First-principles data

Within GW (G0W0 from r2SCAN), YPO4 (P21/c) is found to have a calculated VBM–CBM gap of 8.97 eV. In experiments on YPO4 (I41/amd), the optical gap is 8.55 eV (powder, 7 K, exciton peak in VUV luminescence excitation spectrum).

Within GW (G0W0 from r2SCAN), silver cyanate (#11) is found to have a calculated VBM–CBM gap of 5.21 eV.

InMg2LiO4 (#139) was studied in QSGW, where its calculated VBM–CBM gap equals 6.43 eV.

SnHgCs2Te4 (#121) was studied in mBJ, where its calculated VBM–CBM gap equals 1.08 eV.

Within r2SCAN+rVV10, BiPb2NaSe4 (#10) is found to have a calculated VBM–CBM gap of 0.26 eV.

Within r2SCAN+rVV10, InTl2KBr4 (#10) is found to have a calculated VBM–CBM gap of 1.92 eV.

Ba2LaTaO6 (P21/c) (+2.4% biaxial strain in the (010) plane) was studied in hybrid DFT (HSE06), where its calculated VBM–CBM gap equals 5.01 eV.

(C10H10N2I)(PF6) (C2/m) was studied in hybrid DFT (HSE06), where its calculated VBM–CBM gap equals 4.67 eV.

C6H6 (Pbca) was studied in hybrid DFT (HSE06), where its calculated VBM–CBM gap equals 5.37 eV. Experimentally, it has an optical gap of 4.7 eV (lowest singlet exciton).

Mg4(CN2)N2 (Pnma) was studied in hybrid DFT (HSE06), where its calculated VBM–CBM gap equals 3.23 eV.

Within hybrid DFT (HSE06), Pd2LaBaP2 (#164) (-3.6% biaxial strain parallel to (0001)) is found to have a calculated VBM–CBM gap of 0.00 eV.

IrAuS2 (#166) was studied in hybrid DFT (HSE06), where its calculated VBM–CBM gap equals 2.08 eV.

Within rev-vdW-DF2, CdN3 (#14) (pressure: 4 GPa) is found to have a calculated VBM–CBM gap of 0.91 eV.

the Nb4Ta5Zr (1 1 0) surface (#123) (film thickness 9.3 Å) was studied in DFT-PBEsol, where its calculated VBM–CBM gap equals 0.00 eV.

Within DFT (r2SCAN), URhGa (P-62m) is found to have a calculated VBM–CBM gap of 0.00 eV. Measurements on it find a band gap of 0 eV (ZrNiAl type, a metal, no gap).

Within hybrid DFT (HSE06), NbIr (P4/mmm) (+2% uniaxial strain along [001]) is found to have a calculated VBM–CBM gap of 0.00 eV. Measurements on unstrained NbIr (phase not stated) find a band gap of 0 eV (a metal, no gap).

PbMgS2O8 (#12) was studied in hybrid DFT (HSE06), where its calculated VBM–CBM gap equals 6.23 eV.

Within RS-DDH, ZnO2 (Pa-3) (+3% biaxial strain in the (001) plane, other dimensions held) is found to have a calculated VBM–CBM gap of 5.10 eV. In experiments on ZnO2 (Pa-3), the band gap is 4.6 eV (nanostructure, optical absorption).

NaLiHfF6 (P312) was studied in DD-PBE0, where its calculated VBM–CBM gap equals 13.38 eV.

AgSrSb (#194) was studied in DFT (LDA), where its calculated VBM–CBM gap equals 0.00 eV.

Within DFT-PBEsol, Cu2Au2Ag (#12) is found to have a calculated VBM–CBM gap of 0.00 eV.

ZnCoF5 (P21/c) was studied in r2SCAN+U, where its calculated VBM–CBM gap equals 2.44 eV.

Within r2SCAN+rVV10, ordered K2Te1.5S1.5 (#1) is found to have a calculated VBM–CBM gap of 1.04 eV.

Within DD-RSH-CAM, Zn5CdTe6 (#160) is found to have a calculated VBM–CBM gap of 2.20 eV.

Tl2PdI2Br2 (Pmm2) was studied in r2SCAN+rVV10, where its calculated VBM–CBM gap equals 0.63 eV.

ordered MgMo0.75W0.25N2 (#44) was studied in GW (G0W0 from r2SCAN), where its calculated VBM–CBM gap equals 1.24 eV.

Ni2CuAl3 (Cmmm) (at 20 GPa) was studied in hybrid DFT (HSE06), where its calculated VBM–CBM gap equals 0.00 eV.

Within hybrid DFT (HSE06), ordered Hg0.8Cd0.2Te (#156) is found to have a calculated VBM–CBM gap of 0.18 eV. In experiments on Hg0.8Cd0.2Te (alloy, F-43m), the band gap is 0.16 eV (298 K, optical absorption).

Tl2Cu2NpS4 (C2/m) was studied in hybrid DFT (HSE06), where its calculated VBM–CBM gap equals 1.40 eV.

the In3FeSc3Ge2 (10-10) surface (#189) (film thickness 12.2 Å) was studied in DFT (LDA), where its calculated VBM–CBM gap equals 0.00 eV.

AlGaPt2Sr (#119) was studied in DFT (r2SCAN), where its calculated VBM–CBM gap equals 0.00 eV.

SiAsSe (#10) was studied in r2SCAN+rVV10, where its calculated VBM–CBM gap equals 1.14 eV.